First-principles data

Crystal; Symmetry; System; Theory; Remark; Result; experiment
Be4TeSe3 (102) surface; I-42m, No. 121; -; r2SCAN+rVV10; -; valence band maximum below the vacuum level 6.0 eV; -
ZrMo2O8; P-3m1; O vacancy, site 2d at 1/3 2/3 0.62, in the growth that favours it most; r2SCAN+rVV10 with HSE06 band edges; "further charges may be stable; The perfect crystal gains by a distortion that a defect or a carrier set off in another calculation, so it is probably unstable at 0 K, and these numbers are for the undistorted form"; formation energy (charge 0, Fermi level at VBM) 3.04 eV; -
Y2Os2Ge2B; C2/m, No. 12; -; DFT (r2SCAN); -; "Os–B nearest-neighbor distance 1.95 Å; Os–Ge nearest-neighbor distance 2.44 Å; Y–B nearest-neighbor distance 2.71 Å"; -
C12H20N6O2; P-1, No. 2; -; r2SCAN+rVV10; -; cell volume per atom 8 Å3/atom; volume = 8.45 Å³/atom (101 K, diffraction)
SnGeF6; C2/c; -; DFT (r2SCAN); -; "mean Bader charge on tin atoms 1.71 e; mean Bader charge on germanium atoms 2.80 e; mean Bader charge on fluorine atoms -0.75 e"; -
NaVTeO5; P21/c, No. 14; -; DFT (r2SCAN); -; "V–O nearest-neighbor distance 1.64 Å; Te–O nearest-neighbor distance 1.91 Å; Na–O nearest-neighbor distance 2.40 Å"; -
SrAu2Al2; P4/nmm, No. 129; -; DFT (r2SCAN); -; "average frequency weighted by the Sr partial VDOS 111 1/cm; average frequency weighted by the Au partial VDOS 75 1/cm; average frequency weighted by the Al partial VDOS 236 1/cm"; -
YMgGaS4; Imma, No. 74; -; DFT (r2SCAN); -; "mean Bader charge on yttrium atoms 2.03 e; mean Bader charge on magnesium atoms 1.71 e; mean Bader charge on gallium atoms 1.39 e; mean Bader charge on sulfur atoms -1.28 e"; -